First-principles data

YScIn2Te4 [P2/m] was studied in DFT-HSE06, where its calculated bandgap equals 0.00 eV.

Within r2SCAN+rVV10, Hf0.84Mg0.16O1.84 glass (remark: a learned potential made the glass; this method failed its lab check; its conductivities tend to be low) is found to have a κ at 300 K in the Allen-Feldman model of 0.846 W/(m·K) and a thermal diffusivity coefficient at 300 K of 0.327 mm²/s.

Within PET-OMAD-S (machine-learned potential), the (110) surface of RhPt2Al3 [P4/mmm] (6.2 Å film) is found to have a surface energy of 1.53 J m⁻².

SiH3Br [Cmc21] was studied in rVV10 (remark: without LO-TO splitting), where its top zone-centre optical mode equals 2225 cm^-1.

Within r2SCAN+rVV10, triclinic TaMo4S10 [P1, #1] is found to have a principal EFG component Vzz at the Ta site of -16.9 ×10²¹ V/m², an electric field gradient asymmetry η at the tantalum nucleus of 0.08, a size of the Ta NMR quadrupolar coupling CQ of 1294 MHz and a highest pure quadrupole resonance frequency of tantalum of 277 MHz.

tetragonal Ba3Y2O5Cl2 [I4/mmm, #139] was studied in DFT-HSE06, where its calculated smallest valence-to-conduction band separation at the same k-point equals 5.21 eV and its calculated electronic band gap Eg with SOC included equals 5.14 eV.

Within DFT-r2SCAN, tetragonal BaIn2Sn2 [I4/mmm, #139] is found to have an avg. Bader vol. (Ba) of 30.7 Å^3, an avg. Bader vol. (In) of 29.1 Å^3 and an avg. Bader vol. (Sn) of 34.2 Å^3.

LiV2O5 [Pmn21] was studied in r2SCAN+U, where its atomic volume equals 11.8 Å³/atom. Experiment gives LiV2O5 (Cmcm) a volume of 12.53 Å³/atom (diffraction).